Calculated properties

PBEsol predicts that InO4P (Cmmm) (sheared by +1.8% between the [010] and [100] axes) (remark: doubtful: two programs disagree under PBEsol) has a lowest zone-center optical phonon frequency (negative if imaginary) of -52.16 cm⁻¹.
HSE06 gives C7H6CoN4 (C2/c) a calculated monolayer band gap of 4.32 eV.
PBEsol gives the Al7Rh5Sc(121) surface (Imm2) a surface formation energy of 1.72 J/m2.
r2SCAN predicts that AgCmS2 (P21/c) has a total magnetic moment of 0.00 μB per formula unit.
r2SCANh gives a neutral Ni-on-Pt antisite in CaNiPt3O8 (R-3m) (26-atom cell) a calculated largest eigenvalue gap in the neighborhood of the Fermi level of 1.433 eV, a calculated energy gap between occupied and unoccupied states of 1.433 eV, a total magnetization of the cell of 4 μ_B and a largest atomic spin magnetic moment of 1.748 μ_B.
r2SCAN gives Bi4Cl2I2O16Te2 (Cc) an average Bi Bader charge of 2.08 e, an average Te Bader charge of 3.42 e, an average I Bader charge of 2.67 e, an average Cl Bader charge of -0.67 e and an average O Bader charge of -1.20 e.
r2SCAN+rVV10 with HSE06 band edges gives P4/mbm Hf3Si2(100) on P21/c LaVO4(001) (remark: this method failed a lab check: a barrier's change between two metals on one substrate) an E_c − E_F at the interface of 0.61 eV and an E_F − E_v at the interface of 4.51 eV.
vdW-DF2 predicts that fluorite-type H2La (Fm-3m) has a net magnetic moment μ of 0.00 μ_B/atom.
HSE06 gives W on In's site next to a vacancy of In in InGaZnO4 (P2/m) (an ordered alloy) (remark: W_In(+3) may not be converged) a complex binding energy (Fermi energy at mid-gap, energy cost of separating the pair) of 3.73 eV.
HSE06 + spin-orbit coupling gives conduction electrons in AuSnY (P63mc) a Seebeck coefficient (1e+18 cm⁻³ doping, 900 K) of -20 μV K⁻¹, a Seebeck coefficient (1e+19 cm⁻³ doping, 900 K) of -20 μV K⁻¹, a Seebeck coefficient (1e+20 cm⁻³ doping, 900 K) of -27 μV K⁻¹ and a Seebeck coefficient (1e+21 cm⁻³ doping, 900 K) of -56 μV K⁻¹.
r2SCAN predicts that D022 Al3V (I4/mmm) has an electric field gradient V_zz at V of -4.37 ×10²¹ V/m², a η of the EFG at V of 0.00, a V quadrupolar coupling constant C_Q (absolute value) of 5.49 MHz and a position of the highest-frequency peak in the vanadium NQR spectrum of 1.18 MHz.
PBEsol predicts that CdHg2STe2 (I-4m2) has a volume per atom of 31.3 Å³/atom.
r2SCAN gives CaGaIrSn (C2/m) a CIE L* of 75, an a* of 5, a color parameter b* of 6 and a chroma in the CIE L*a*b* colour space of 8.
r2SCAN gives the Sb3Sc4Se(01-15) surface (R-3m) a surface formation energy of 0.68 J/m2.
r2SCAN+rVV10 predicts that Cl9Cs3Nb2 (P63/mmc) has a bulk elastic modulus of 17 GPa.
r2SCAN with HSE06 band edges predicts that a F vacancy in AcFS (P4/nmm) has a no-phonon line energy for hole trapping by the defect in charge state 0 of 2.71 eV, a reorganisation energy λ for hole capture by a centre of charge 0 of 0.65 eV, a mean phonon energy ħω for hole capture at q = 0 of 22 meV, a lower bound on the Huang–Rhys factor S for hole capture in charge state 0 of 29.0, a classical energy barrier for hole capture by multiphonon emission at charge 0 of 1.62 eV and an emission peak energy for radiative hole capture in charge state 0 of 2.06 eV.
r2SCAN gives SnTa3(PO4)6 (R3) a modulus of elasticity in shear of 43.6 GPa, an E-modulus of 108 GPa, a Poisson ratio of 0.24, a theoretical density of 4.22 g cm⁻³, a hydrostatic bulk modulus of 64.8 GPa and an A^U of 1.8.
HSE06+D3(BJ) predicts that PtS2 (P63mc) has a calculated energy gap of 1.53 eV. Experiment gives PtS2 (P-3m1) a band gap of 0.7 eV (powder, quoted from Hulliger).
r2SCAN with HSE06 band edges gives Zr3Si2 on CdZnTe2(001) (remark: this method failed its lab check) an E_c − E_F at the interface of 0.31 eV and an E_F − E_v at the interface of 1.17 eV.
r2SCAN predicts that Ag2Mg2Sr (I4/mmm) has a Mg quadrupolar coupling constant C_Q (absolute value) of 0.347 MHz, a position of the highest-frequency peak in the magnesium NQR spectrum of 0.104 MHz, an electric field gradient V_zz at Ag of -5.61 ×10²¹ V/m² and a η of the EFG at Ag of 0.00.
r2SCAN+rVV10 gives the CLaRu3(100) surface (Pm-3m) a surface formation energy of 2.27 J/m2.
AM05 gives YPt5As (P4/mmm) a mean density of states in a window of roughly ±0.4 eV centred on E_F of 0.266 states/eV per atom.
r2SCAN+rVV10 gives the 121Sb Mössbauer resonance in HgK2Na2Sb2 (R-3m) a δ_IS (Sb, rel. to InSb) of 0.73 mm/s, an eQV_zz(Sb) of -9.98 mm/s, an electric field gradient V_zz at Sb of 22.8 ×10²¹ V/m² and a η of the EFG at Sb of 0.00.
PBEsol gives AsMg2N3 (Cmc21) a polycrystalline transverse sound velocity of 4.300 km s⁻¹ and a θ_D^el of 621.9 K.